{"formula": "ReB4", "sg": "P63/mmc", "xc": "PBE0", "a-axis lattice constant [Å]": 2.912, "lattice constant c [Å]": 10.772, "lab value": "a = 2.93, c = 10.815 Å (hexagonal, puckered boron layers linked by B2 dumbbells, 300 K, synchrotron powder XRD)"}
{"formula": "CsNbWO6", "sg": "Imma, No. 74", "xc": "DFT (r2SCAN)", "average Bader volume of Cs [Å3]": 36.6, "average Bader volume of Nb [Å3]": 8.9, "average Bader volume of W [Å3]": 8.6, "average Bader volume of O [Å3]": 14.4}
{"formula": "NaYSn2Br8", "sg": "P2/m, No. 10", "xc": "r2SCAN+rVV10", "average Bader volume of Na [Å3]": 9.7, "average Bader volume of Y [Å3]": 14.9, "average Bader volume of Sn [Å3]": 23.6, "average Bader volume of Br [Å3]": 40.1}
{"formula": "CsBaVF6", "sg": "Imma", "xc": "r2SCAN+U", "magnetic moment [μB per atom]": 0.0}
{"formula": "Cs4AgAu3", "sg": "Pmm2, No. 25", "xc": "DFT (r2SCAN)", "interband imaginary permittivity ε″ at 0.5 eV": 3.2, "interband imaginary permittivity ε″ at 0.75 eV": 5.8, "interband imaginary permittivity ε″ at 1 eV": 6.3, "interband imaginary permittivity ε″ at 1.25 eV": 5.8, "interband imaginary permittivity ε″ at 1.5 eV": 6.7, "interband imaginary permittivity ε″ at 2 eV": 7.4}
{"formula": "ZrPdAl2", "sg": "Pnma, No. 62", "xc": "DFT (r2SCAN)", "lightness (L*)": 80, "color coordinate a*": 1, "CIE b*": 3, "CIELAB chroma C*": 3}
{"formula": "CdAgCu", "sg": "I4mm, No. 107", "xc": "DFT (r2SCAN)", "remark": "doubtful", "Fermi-surface average of vF [10⁵ m/s]": 12.95}
{"formula": "Ca2PdPtN2", "sg": "Pmmm", "xc": "revTPSS", "formation enthalpy [eV/atom]": -0.6}